Calculated properties

compound & space group & case & theory & remark & result & observed \\
\hline
TlSbCl$_6$ & C2/m, no. 12 & - & HSE06+BSE & - & binding energy of the lowest direct exciton 1.681 eV; energy of the lowest bright exciton 1.907 eV & - \\
NaLiTiTeO$_6$ & R3, no. 146 & - & HSE06+BSE & - & binding energy of the lowest direct exciton 1.112 eV; energy of the lowest bright exciton 3.681 eV; refractive index at 589 nm with excitons 2.040 & - \\
SnS$_2$O$_8$ & C2/m, no. 12 & P = 2 GPa & G0W0+BSE & - & binding energy of the lowest direct exciton 1.120 eV; refractive index at 589 nm with excitons 1.720 & - \\
Ca$_3$AlGa$_2$Si$_2$NbO$_{14}$ & C2, no. 5 & [100] axis strained uniaxially by +1% & HSE06+BSE & - & binding energy of the lowest direct exciton 1.428 eV; energy of the lowest bright exciton 4.071 eV; refractive index at 589 nm with excitons 1.912 & - \\
BNbO$_4$ & F-43m, no. 216 & - & HSE06+BSE & - & binding energy of the lowest direct exciton 2.149 eV; energy of the lowest bright exciton 4.551 eV; refractive index at 589 nm with excitons 1.778 & - \\
double perovskite UMgBa2O6 & - & - & HSE06+BSE & doubtful & binding energy of the lowest direct exciton 1.605 eV & - \\
tetragonal BaO$_2$ & I4/mmm, no. 139 & - & HSE06+BSE & - & binding energy of the lowest direct exciton 1.090 eV; refractive index at 589 nm with excitons 1.910 & refractive index 1.85 (at 589 nm, greatest principal value) \\
NaNbO3 & P4mm & - & HSE06+BSE & - & binding energy of the lowest direct exciton 0.534 eV; energy of the lowest bright exciton 3.507 eV; onset of strong absorption (10 per μm) 3.358 eV; reflectance at 589 nm 16.32 %; refractive index at 589 nm 2.355 & - \\
LaScO$_3$ (lanthanum scandium oxide) & R-3, no. 148 & keeping the LaLuO$_3$ lattice & HSE06+BSE & doubtful & binding energy of the lowest direct exciton 0.655 eV; energy of the lowest bright exciton 4.937 eV; refractive index at 589 nm with excitons 2.154 & LaScO3 (Pnma): refractive index 2.15 (film, ellipsometry at 400 nm) \\
AgLi$_2$IrH$_6$ (silver lithium iridium hydride) & P-3m1, no. 164 & (0001) plane strained biaxially by +1% & HSE06+BSE & - & binding energy of the lowest direct exciton 0.539 eV; energy of the lowest bright exciton 3.289 eV; refractive index at 589 nm with excitons 2.170 & - \\
C2H4O2SSe & Pc & -3% uniaxial strain along [010], other dimensions held & HSE06+BSE & - & binding energy of the lowest direct exciton 1.881 eV; refractive index at 589 nm with excitons 1.897 & - \\
BS & Fmm2, no. 42 & keeping the BSe lattice & HSE06+BSE & - & binding energy of the lowest direct exciton 0.476 eV; energy of the lowest bright exciton 3.135 eV; refractive index at 589 nm with excitons 2.588 & - \\